DFT results

PBEsol, quasi-harmonic to first order, at constant pressure, with the electrons' part, if any gives AgZn₅ in Cmmm, no. 65 a molar heat capacity C_p at 300 K using the PBEsol functional of 156.0 J/(mol K). PET-OMAD, quasi-harmonic to first order, at constant pressure (on a structure that the potential relaxed and DFT didn't) gives PbSbTl₂ in P4/nmm, no. 129 a molar heat capacity C_p at 300 K using a machine-learning force field of 105.2 J/(mol K). r²SCAN, quasi-harmonic to first order, at constant pressure predicts that F₆Ni₂Zn in P4₂/mnm, no. 136 has a constant-pressure heat capacity C_p at 300 K computed with the r2SCAN functional of 191.7 J/(mol K). PET-OMAD-S (machine-learned potential) gives cubic perovskite F₃KZn a mean linear expansion coefficient α at 300 K of 15.66 10⁻⁶/K, a Grüneisen γ(300 K) of 1.286, a heat capacity C_p at 300 K of 115.35 J/(mol K) and a standard entropy at 298.15 K of 152.05 J/(mol K). Measurements on it find a linear thermal expansion coefficient of 15 10⁻⁶/K (295 K, X-ray diffraction). a learned potential, harmonic, at constant volume, on a structure that the potential relaxed and DFT didn't gives MnCrIr2O5F3 in Pmn21 a harmonic vibrational heat capacity at T = 298 K using a machine-learning force field (MLFF) of 223 J/(mol K). a learned potential, harmonic, on a structure that the potential relaxed and DFT didn't gives BeCu₃I₅ in P1, no. 1 a first phononic band gap edge ratio from a machine-learned interatomic potential (upper/lower, 1 when there is no gap) of 2.16, a zero-point energy from a machine-learned potential of 25.1 meV/atom and a MLIP vibrational entropy S_vib at 298 K of 388.8 J/(mol K). a learned potential, harmonic, at constant volume, on a structure that the potential relaxed and DFT didn't gives Bi₂Cl₃O₃Y in C2/m, no. 12 a harmonic vibrational heat capacity at T = 298 K using a machine-learning force field (MLFF) of 196.2 J/(mol K). r²SCAN+rVV10, harmonic predicts that Co₂ScSi₂ in I4/mmm, no. 139 (element: Sc) has an upper-to-lower edge frequency ratio of the lowest phonon band gap (r2SCAN, 1 if no gap) of 1.3, a r2SCAN zero-point vibrational energy of 53.3 meV/atom, a vibrational contribution to the entropy at 298 K using the r²SCAN functional of 106.0 J/(mol K), a r2SCAN Sc-projected mean phonon frequency ⟨ω⟩ of 189 cm⁻¹, a mean force constant of Sc (r2SCAN) of 99 N/m and a 1D u_rms(Sc) at 0 K (r2SCAN) of 0.0455 angstrom. DFT (PBEsol) gives rocksalt BaS a mean linear expansion coefficient α at 300 K of 12.93 10⁻⁶/K, a Grüneisen γ(300 K) of 1.437, a heat capacity C_p at 300 K of 48.86 J/(mol K) and a standard entropy at 298.15 K of 78.84 J/(mol K). As measured, BaS (Fm-3m) has a linear thermal expansion coefficient of 12 10⁻⁶/K (cubic, 298 to 1273 K), a heat capacity of 49.38 J/(mol K) (295 K, low-temperature calorimetry) and a standard entropy of 78.24 J/(mol K) (298 K). PBEsol, harmonic gives BIr₃Sc in Pm3̄m, no. 221 (element: Ir) a ratio of upper to lower edge frequency of the lowest phonon band gap (PBEsol, 1 if no gap) of 2.58, a harmonic ZPVE at the GGA-PBEsol level of 47.3 meV/atom, a vibrational entropy at 298 K (PBEsol) of 153.5 J/(mol K), a PBEsol iridium phonon band center of 122 cm⁻¹, an average force constant of the Ir atoms from DFT-PBEsol of 227 N/m and a 1D u_rms (Ir, 0 K, PBEsol) of 0.0291 angstrom. self-consistent phonons (a learned potential corrected by r²SCAN, on DFT's structure as the potential relaxed it when warm) gives α-As₂BaZn₂ a SCPH stabilisation temperature with a machine-learned force field corrected to the r2SCAN level of 0.0 K, a static frequency of the softest cell-doubling mode at 300 K (SCPH, r2SCAN-corrected potential) of 32 cm⁻¹, a static frequency of the lowest Γ-point optical phonon at 300 K from SCPH with an r2SCAN-corrected potential of 48 cm⁻¹, a static ω_min in the supercell (SCPH, r2SCAN-corrected ML potential, T = 300 K) of 32 cm⁻¹, a vibrational entropy at 300 K from SCPH with an r2SCAN-corrected machine-learning potential of 196.0 J/(mol K) and a vibrational free energy at 300 K from SCPH with an r2SCAN-corrected potential of -41.3 meV/atom. DFT (PBEsol) gives NiAs-type PtSn in P63/mmc (at 2 GPa) a standard entropy at 298.15 K of 82.26 J/(mol K). PBEsol, quasi-harmonic to first order, at constant pressure, with the electrons' part, if any predicts that N₂PrTi in Pmmn, no. 59 has a molar heat capacity C_p at 300 K using the PBEsol functional of 82.0 J/(mol K). PBEsol+DMFT at 600 K with U = 2.5 eV and J = 0.3 eV, paramagnetic predicts that spinel LiO₄V₂ (u: 2.5, j: 0.3, double counting: following, kelvin: 600) has a band gap of the paramagnetic state from DMFT of 0.0 eV, a DMFT mass enhancement 1/Z of 2.0, a DMFT-calculated electronic heat capacity coefficient per f.u. of 60.7 mJ/(mol K²), a largest long-lived local moment along one axis in paramagnetic DMFT of 0.8 Bohr magnetons and a largest instantaneous local magnetic moment along one axis from DMFT of 1.61 Bohr magnetons. In the lab, LiO4V2 (spinel, Fd-3m) shows a Sommerfeld coefficient of 420 mJ/(mol K²). r²SCAN, harmonic predicts that stannite Cu₂HgSe₄Sn (element: Cu) has an upper-to-lower edge frequency ratio of the lowest phonon band gap (r2SCAN, 1 if no gap) of 1.14, a r2SCAN zero-point vibrational energy of 23.7 meV/atom, a vibrational contribution to the entropy at 298 K using the r²SCAN functional of 335.2 J/(mol K), a r2SCAN Cu-projected mean phonon frequency ⟨ω⟩ of 114 cm⁻¹, a mean force constant of Cu (r2SCAN) of 58 N/m and a 1D u_rms(Cu) at 0 K (r2SCAN) of 0.0553 angstrom. PET-OMAD-S (machine-learned potential) gives Sc2Al5Rh in I4/mmm a mean linear expansion coefficient α at 300 K of 12.50 10⁻⁶/K, a Grüneisen γ(300 K) of 1.682, a heat capacity C_p at 300 K of 184.00 J/(mol K) and a standard entropy at 298.15 K of 216.48 J/(mol K). a learned potential, quasi-harmonic to first order, at constant pressure, on a structure that the potential relaxed and DFT didn't gives Ge₃HoPd₅ in Amm2, no. 38 a molar heat capacity C_p at 300 K using a machine-learning force field of 221.4 J/(mol K). r²SCAN+rVV10, harmonic predicts that AlBrI₂ in C2/m, no. 12 has an upper-to-lower edge frequency ratio of the lowest phonon band gap (r2SCAN, 1 if no gap) of 1.25, a r2SCAN zero-point vibrational energy of 25.8 meV/atom, a vibrational contribution to the entropy at 298 K using the r²SCAN functional of 189.6 J/(mol K) and a r2SCAN harmonic phonon heat capacity at 298 K of 93.6 J/(mol K). PBEsol, quasi-harmonic to first order, at constant pressure predicts that LiSrBi in P4/nmm has a molar heat capacity C_p at 300 K using the PBEsol functional of 72.0 J/(mol K). DFT (PBEsol) gives delafossite CuScO2 in R-3m a lowest optical-branch frequency at the BZ center (negative for an imaginary mode) of 134.7 cm⁻¹, a mean linear expansion coefficient α at 300 K of 3.011 10⁻⁶/K, a CTE perpendicular to c at 300 K of 5.890 10⁻⁶/K, an α_c at 300 K of -2.748 10⁻⁶/K, a Grüneisen γ(300 K) of 0.489 and a heat capacity C_p at 300 K of 78.80 J/(mol K). PBEsol, quasi-harmonic to first order, at constant pressure, with the electrons' part, if any gives Ga₄MgNa in P6̄m2, no. 187 a molar heat capacity C_p at 300 K using the PBEsol functional of 151.2 J/(mol K). PET-OMAD-S (machine-learned potential) gives C₂HfNb in P4/mmm, no. 123 a mean linear expansion coefficient α at 300 K of 6.401 10⁻⁶/K, a Grüneisen γ(300 K) of 1.813, a heat capacity C_p at 300 K of 75.72 J/(mol K) and a standard entropy at 298.15 K of 75.80 J/(mol K). self-consistent phonons (a learned potential corrected by PBEsol, on DFT's structure as the potential relaxed it when warm) predicts that LaLiTe₂ in R3̄m, no. 166 (temperature: 300) has a S_vib(300 K) from SCPH with a PBEsol-corrected MLIP of 172.8 J/(mol K) and a SCPH phonon stabilisation temperature with an interatomic potential corrected to PBEsol of 0.0 K. PET-OMAD-S (machine-learned potential) predicts that L12 Al₃Sc has a mean linear expansion coefficient α at 300 K of 14.89 10⁻⁶/K, a Grüneisen γ(300 K) of 1.683, a heat capacity C_p at 300 K of 91.28 J/(mol K) and a standard entropy at 298.15 K of 95.64 J/(mol K). Experiment gives Al3Sc (Pm-3m) a linear thermal expansion coefficient of 16 10⁻⁶/K (polycrystal, 298 to 1173 K, push-rod dilatometry). DFT (PBEsol) predicts that Sn5Si3 in P-43m has a mean linear expansion coefficient α at 300 K of 4.788 10⁻⁶/K, a Grüneisen γ(300 K) of 0.601, a heat capacity C_p at 300 K of 183.92 J/(mol K) and a standard entropy at 298.15 K of 276.24 J/(mol K). PBEsol with the coupling to phonons gives BMo in I4₁/amd, no. 141 a linear specific heat coefficient of 2.07 mJ/(mol K²). In the lab, BMo (phase not stated) shows a Sommerfeld coefficient of 2.32 mJ/(mol K²). DFT (PBEsol) predicts that Bi₂ClLuO₄ in P4/mmm, no. 123 has a lowest optical-branch frequency at the BZ center (negative for an imaginary mode) of 57.38 cm⁻¹, a mean linear expansion coefficient α at 300 K of 14.57 10⁻⁶/K, a Grüneisen γ(300 K) of 1.428, a heat capacity C_p at 300 K of 173.60 J/(mol K) and a standard entropy at 298.15 K of 219.92 J/(mol K). PET-OMAD-S (machine-learned potential) predicts that L12 Pt₃Zn has a mean linear expansion coefficient α at 300 K of 9.922 10⁻⁶/K, a Grüneisen γ(300 K) of 2.306, a heat capacity C_p at 300 K of 98.48 J/(mol K) and a standard entropy at 298.15 K of 158.28 J/(mol K). PBEsol, quasi-harmonic to first order, at constant pressure gives HfO₅SiSr in C2/c, no. 15 a molar heat capacity C_p at 300 K using the PBEsol functional of 146.4 J/(mol K). r²SCAN, harmonic predicts that Al₄Cu₃O₁₂Y in Im3̄, no. 204 has an upper-to-lower edge frequency ratio of the lowest phonon band gap (r2SCAN, 1 if no gap) of 1, a r2SCAN zero-point vibrational energy of 81.9 meV/atom and a vibrational contribution to the entropy at 298 K using the r²SCAN functional of 266 J/(mol K). PET-OMAD-S (machine-learned potential) predicts that AlB2-type B₂Y in P6/mmm, no. 191 has a mean linear expansion coefficient α at 300 K of 7.451 10⁻⁶/K, a Grüneisen γ(300 K) of 1.358, a heat capacity C_p at 300 K of 54.60 J/(mol K) and a standard entropy at 298.15 K of 45.87 J/(mol K). Measurements on B2Y (P6/mmm) find a linear thermal expansion coefficient of 9.4 10⁻⁶/K (in the basal plane, 300 to 900 K). PET-OMAD-S (machine-learned potential) predicts that half-Heusler LuPtSb in F-43m has a mean linear expansion coefficient α at 300 K of 10.56 10⁻⁶/K, a Grüneisen γ(300 K) of 1.854, a heat capacity C_p at 300 K of 74.01 J/(mol K) and a standard entropy at 298.15 K of 122.82 J/(mol K).